DFT results

We ran PET-OMAD-S (machine-learned potential) on rock-salt magnesium selenide (MgSe) [No. 225] and found that its mean linear thermal expansivity at 300 K is 19.65 ppm/K, its Gruneisen gamma at 300 K is 1.921, its constant-pressure heat capacity (Cp) at 300 K is 48.76 J/(mol K) and its S(298.15 K) is 67.56 J/(mol K). When it is measured, the heat capacity is 47.98 J/(mol K) (rock salt, 298 K) and the standard entropy is 62.76 J/(mol K) (rock salt, 298 K).
We ran PBEsol on Sn3PbO8 [Immm] and found that its mean linear thermal expansivity at 300 K is 3.974 ppm/K, its Gruneisen gamma at 300 K is 0.800, its constant-pressure heat capacity (Cp) at 300 K is 232.1 J/(mol K) and its S(298.15 K) is 241.4 J/(mol K).
We ran PBEsol on rock-salt RbI [Fm-3m] and found that its mean linear thermal expansivity at 300 K is 42.01 ppm/K, its Gruneisen gamma at 300 K is 1.648, its constant-pressure heat capacity (Cp) at 300 K is 52.64 J/(mol K) and its S(298.15 K) is 118.24 J/(mol K). In experiments on RbI (Fm-3m), the linear thermal expansion coefficient is 41.5 10⁻⁶/K (300 K), the Grüneisen parameter is 1.5 (expansion), the heat capacity is 51.6 J/(mol K) (283 K) and the standard entropy is 118.4 J/(mol K) (298 K).
When Be3ZnSe4 [P-43m] is calculated with LDA, the mean linear thermal expansivity at 300 K is 6.843 ppm/K, the Gruneisen gamma at 300 K is 0.854, the constant-pressure heat capacity (Cp) at 300 K is 166.80 J/(mol K) and the S(298.15 K) is 198.16 J/(mol K).
We ran PBEsol on D03 WTa₃ and found that its mean linear thermal expansivity at 300 K is 5.966 ppm/K, its Gruneisen gamma at 300 K is 1.744, its constant-pressure heat capacity (Cp) at 300 K is 99.96 J/(mol K) and its S(298.15 K) is 151.40 J/(mol K).
When YHg [Pm-3m] is calculated with PBEsol, the mean linear thermal expansivity at 300 K is 13.46 ppm/K, the Gruneisen gamma at 300 K is 1.770, the constant-pressure heat capacity (Cp) at 300 K is 51.50 J/(mol K) and the S(298.15 K) is 100.60 J/(mol K).
We ran PBEsol on Zn₂CaSr₃N₄ [No. 38] and found that its mean linear thermal expansivity at 300 K is 12.77 ppm/K, its Gruneisen gamma at 300 K is 1.419, its constant-pressure heat capacity (Cp) at 300 K is 218.3 J/(mol K) and its S(298.15 K) is 276.0 J/(mol K).
When B1 barium monotelluride (BaTe) is calculated with PET-OMAD-S (machine-learned potential), the mean linear thermal expansivity at 300 K is 17.84 ppm/K, the Gruneisen gamma at 300 K is 1.657, the constant-pressure heat capacity (Cp) at 300 K is 50.58 J/(mol K) and the S(298.15 K) is 101.98 J/(mol K). When BaTe (Fm-3m) is measured, the standard entropy is 99.6 J/(mol K) (298 K).
We ran PET-OMAD-S (machine-learned potential) on layered lithium cobaltate (LiCoO2) and found that its mean linear thermal expansivity at 300 K is 12.69 ppm/K, its Gruneisen gamma at 300 K is 1.500, its constant-pressure heat capacity (Cp) at 300 K is 73.48 J/(mol K) and its S(298.15 K) is 52.76 J/(mol K). Experiment gives it a linear thermal expansion coefficient of 13 10⁻⁶/K (polycrystal, 95% dense, 323 to 673 K, dilatometry), a heat capacity of 71.56 J/(mol K) (298.15 K, adiabatic calorimetry) and a standard entropy of 52.44 J/(mol K) (298.15 K, adiabatic calorimetry).
We ran PBEsol on galena (PbS) [Fm-3m] (started as Pmmn) and found that its mean linear thermal expansivity at 300 K is 19.19 ppm/K, its constant-pressure heat capacity (Cp) at 300 K is 50.20 J/(mol K) and its S(298.15 K) is 89.48 J/(mol K). Experimentally, it has a linear thermal expansion coefficient of 20 10⁻⁶/K (298 K), a heat capacity of 49.5 J/(mol K) (298.15 K, evaluated compilation) and a standard entropy of 91.3 J/(mol K) (cubic, 298 K).
We ran PET-OMAD-S (machine-learned potential) on diamond cubic Si [Fd-3m] (at 6 GPa) and found that its mean linear thermal expansivity at 300 K is -0.352 ppm/K, its Gruneisen gamma at 300 K is -0.069, its constant-pressure heat capacity (Cp) at 300 K is 19.56 J/(mol K) and its S(298.15 K) is 20.04 J/(mol K). In the lab, Si (Fd-3m) at ambient pressure shows a linear thermal expansion coefficient of 2.6 10⁻⁶/K (substrate), a Grüneisen parameter of 0.44 (298 K, heat capacity taken from Debye model, expansion and bulk modulus) and a heat capacity of 20 J/(mol K) (300 K). In the lab, Si (diamond, Fd-3m) at ambient pressure shows a standard entropy of 19 J/(mol K) (298 K).
When NbAsP [No. 8] is calculated with PBEsol, the mean linear thermal expansivity at 300 K is 6.111 ppm/K, the Gruneisen gamma at 300 K is 1.247, the constant-pressure heat capacity (Cp) at 300 K is 67.17 J/(mol K) and the S(298.15 K) is 74.04 J/(mol K).
When WTa₇ [No. 229] is calculated with PBEsol, the mean linear thermal expansivity at 300 K is 6.109 ppm/K, the Gruneisen gamma at 300 K is 1.686, the constant-pressure heat capacity (Cp) at 300 K is 201.60 J/(mol K) and the S(298.15 K) is 316.16 J/(mol K).
We ran PET-OMAD-S (machine-learned potential) on B2 caesium iodide (CsI) and found that its mean linear thermal expansivity at 300 K is 43.52 ppm/K, its Gruneisen gamma at 300 K is 1.751, its constant-pressure heat capacity (Cp) at 300 K is 53.04 J/(mol K) and its S(298.15 K) is 123.12 J/(mol K). When it is measured, the linear thermal expansion coefficient is 49 10⁻⁶/K (295 K), the Grüneisen parameter is 2.01 (CsCl structure, high-temperature limit), the heat capacity is 52.8 J/(mol K) (298 K) and the standard entropy is 123.05 J/(mol K) (298.15 K).
When TlBiSe2 [C2/m] is calculated with PET-OMAD-S (machine-learned potential), the mean linear thermal expansivity at 300 K is 21.13 ppm/K, the Gruneisen gamma at 300 K is 1.717, the constant-pressure heat capacity (Cp) at 300 K is 101.44 J/(mol K) and the S(298.15 K) is 206.60 J/(mol K).
When NaCl-type lithium bromide (LiBr) is calculated with PET-OMAD-S (machine-learned potential), the mean linear thermal expansivity at 300 K is 38.47 ppm/K, the Gruneisen gamma at 300 K is 1.738, the constant-pressure heat capacity (Cp) at 300 K is 49.98 J/(mol K) and the S(298.15 K) is 72.66 J/(mol K). Experimentally, it has a linear thermal expansion coefficient of 49.8 10⁻⁶/K (293 K), a Grüneisen parameter of 1.88 (NaCl structure, 298 K, thermodynamic), a heat capacity of 48.94 J/(mol K) (298.15 K) and a standard entropy of 74.1 J/(mol K) (cubic, 298 K).
When CsCl-type GaRu is calculated with PBEsol, the mean linear thermal expansivity at 300 K is 10.42 ppm/K, the Gruneisen gamma at 300 K is 2.383, the constant-pressure heat capacity (Cp) at 300 K is 49.24 J/(mol K) and the S(298.15 K) is 65.94 J/(mol K).
When ordered BaSe₀.₅S₀.₅ [No. 123] is calculated with PET-OMAD-S (machine-learned potential), the mean linear thermal expansivity at 300 K is 16.31 ppm/K, the Gruneisen gamma at 300 K is 1.664, the constant-pressure heat capacity (Cp) at 300 K is 49.82 J/(mol K) and the S(298.15 K) is 87.22 J/(mol K).
We ran PBEsol on Ta6SnSb [Pm-3] and found that its mean linear thermal expansivity at 300 K is 7.004 ppm/K, its Gruneisen gamma at 300 K is 1.861, its constant-pressure heat capacity (Cp) at 300 K is 198.40 J/(mol K) and its S(298.15 K) is 303.76 J/(mol K).
We ran PBEsol on AuCu3-type YSn3 [Pm-3m] and found that its mean linear thermal expansivity at 300 K is 18.85 ppm/K, its Gruneisen gamma at 300 K is 2.237, its constant-pressure heat capacity (Cp) at 300 K is 103.28 J/(mol K) and its S(298.15 K) is 193.00 J/(mol K).
When BeTe (beryllium telluride) [No. 216] (under 4 GPa) is calculated with PET-OMAD-S (machine-learned potential), the mean linear thermal expansivity at 300 K is 5.136 ppm/K, the Gruneisen gamma at 300 K is 0.720, the constant-pressure heat capacity (Cp) at 300 K is 40.04 J/(mol K) and the S(298.15 K) is 51.46 J/(mol K). When BeTe (F-43m) at ambient pressure is measured, the linear thermal expansion coefficient is 7.66 10⁻⁶/K (300 K, handbook value).
When Cu₆AuPt [No. 225] is calculated with PET-OMAD-S (machine-learned potential), the mean linear thermal expansivity at 300 K is 15.46 ppm/K, the Gruneisen gamma at 300 K is 2.530, the constant-pressure heat capacity (Cp) at 300 K is 196.80 J/(mol K) and the S(298.15 K) is 281.76 J/(mol K).
When alpha-germanium (Ge) is calculated with PBEsol, the mean linear thermal expansivity at 300 K is 6.331 ppm/K, the Gruneisen gamma at 300 K is 0.758, the constant-pressure heat capacity (Cp) at 300 K is 23.25 J/(mol K) and the S(298.15 K) is 32.41 J/(mol K). In the lab, it shows a linear thermal expansion coefficient of 6.1 10⁻⁶/K (cubic), a Grüneisen parameter of 0.76 (high-temperature value, thermal expansion), a heat capacity of 22.5 J/(mol K) (diamond, 300 K) and a standard entropy of 7.432 cal/(mol K) (diamond cubic, 298.15 K).
We ran PET-OMAD-S (machine-learned potential) on AlB2-type zirconium boride (ZrB2) [No. 191] and found that its mean linear thermal expansivity at 300 K is 6.002 ppm/K, its Gruneisen gamma at 300 K is 1.448, its constant-pressure heat capacity (Cp) at 300 K is 50.22 J/(mol K) and its S(298.15 K) is 38.19 J/(mol K). Experimentally, it has a linear thermal expansion coefficient of 5.69 10⁻⁶/K (298 to 773 K), a heat capacity of 48.37 J/(mol K) (AlB2 type, 298 K) and a standard entropy of 35.9 J/(mol K) (298 K).
We ran PET-OMAD-S (machine-learned potential) on B2 RuTi and found that its mean linear thermal expansivity at 300 K is 7.759 ppm/K, its Gruneisen gamma at 300 K is 1.787, its constant-pressure heat capacity (Cp) at 300 K is 46.16 J/(mol K) and its S(298.15 K) is 53.68 J/(mol K).
We ran PBE on zinc-blende boron monophosphide (BP) and found that its mean linear thermal expansivity at 300 K is 3.107 ppm/K, its Gruneisen gamma at 300 K is 0.722, its constant-pressure heat capacity (Cp) at 300 K is 29.68 J/(mol K) and its S(298.15 K) is 20.02 J/(mol K). Measurements on BP (F-43m) find a linear thermal expansion coefficient of 3.65 10⁻⁶/K (zincblende), a heat capacity of 29.6 J/(mol K) (cubic) and a standard entropy of 6.4 cal/(mol K) (cubic, 298 K).
When hcp Li [P63/mmc] is calculated with PBEsol, the mean linear thermal expansivity at 300 K is 36.32 ppm/K, the Gruneisen gamma at 300 K is 0.787, the constant-pressure heat capacity (Cp) at 300 K is 23.47 J/(mol K) and the S(298.15 K) is 26.78 J/(mol K). Measurements on Li (Im-3m) find a linear thermal expansion coefficient of 46.6 10⁻⁶/K (295 K), a Grüneisen parameter of 0.9 (298 K) and a heat capacity of 24.41 J/(mol K) (273 to 373 K, mean over 0-100 C). Measurements on Li (bcc (A2), Im-3m) find a standard entropy of 28.03 J/(mol K) (298 K).
When MgScB4 [Pmmm] is calculated with PET-OMAD-S (machine-learned potential), the mean linear thermal expansivity at 300 K is 7.838 ppm/K, the Gruneisen gamma at 300 K is 1.365, the constant-pressure heat capacity (Cp) at 300 K is 98.16 J/(mol K) and the S(298.15 K) is 68.70 J/(mol K).
We ran PBEsol on NaCl-type caesium hydride (CsH) (remark: doubtful) and found that its mean linear thermal expansivity at 300 K is 36.16 ppm/K, its Gruneisen gamma at 300 K is 1.023, its constant-pressure heat capacity (Cp) at 300 K is 41.40 J/(mol K) and its S(298.15 K) is 72.18 J/(mol K). As measured, it has a heat capacity of 40.6 J/(mol K) (298 K).
When HgSr [No. 221] is calculated with PBEsol, the mean linear thermal expansivity at 300 K is 23.14 ppm/K, the Gruneisen gamma at 300 K is 1.691, the constant-pressure heat capacity (Cp) at 300 K is 51.98 J/(mol K) and the S(298.15 K) is 109.44 J/(mol K).
When rock-salt magnesium monosulfide (MgS) is calculated with PBEsol, the mean linear thermal expansivity at 300 K is 15.00 ppm/K, the Gruneisen gamma at 300 K is 1.653, the constant-pressure heat capacity (Cp) at 300 K is 46.00 J/(mol K) and the S(298.15 K) is 50.32 J/(mol K). In experiments on it, the linear thermal expansion coefficient is 14.6 10⁻⁶/K (cubic), the heat capacity is 45.6 J/(mol K) (298.15 K, evaluated compilation) and the standard entropy is 50.3 J/(mol K) (cubic, 298 K).
When Mo (molybdenum) [No. 229] (under 5 GPa) is calculated with PBEsol, the mean linear thermal expansivity at 300 K is 4.416 ppm/K, the Gruneisen gamma at 300 K is 1.542, the constant-pressure heat capacity (Cp) at 300 K is 23.65 J/(mol K) and the S(298.15 K) is 28.01 J/(mol K). In experiments on Mo (Im-3m) at ambient pressure, the linear thermal expansion coefficient is 5.2 10⁻⁶/K (293 to 473 K) and the heat capacity is 24.1 J/(mol K). In experiments on Mo (bcc, Im-3m) at ambient pressure, the Grüneisen parameter is 1.66 and the standard entropy is 28.66 J/(mol K) (298.15 K).